Computed values

Mg₁₄TiVO₁₆ (space group Pmmm, #47) by r2SCAN+U → bulk modulus 168 GPa
ordered In₀.₅Al₀.₅TeI₀.₅Br₀.₅ (space group P3m1, #156) by r2SCAN+rVV10 → bulk modulus 20 GPa
vanadium dioxide (space group C2/c, #15) by r2SCAN+U → bulk modulus 124 GPa; vs experiment: VO2 (monoclinic M1, P21/c): bulk modulus = 213 GPa (300 K, high-pressure powder XRD)
VPdGe (space group Pnma) by r2SCAN → bulk modulus 141 GPa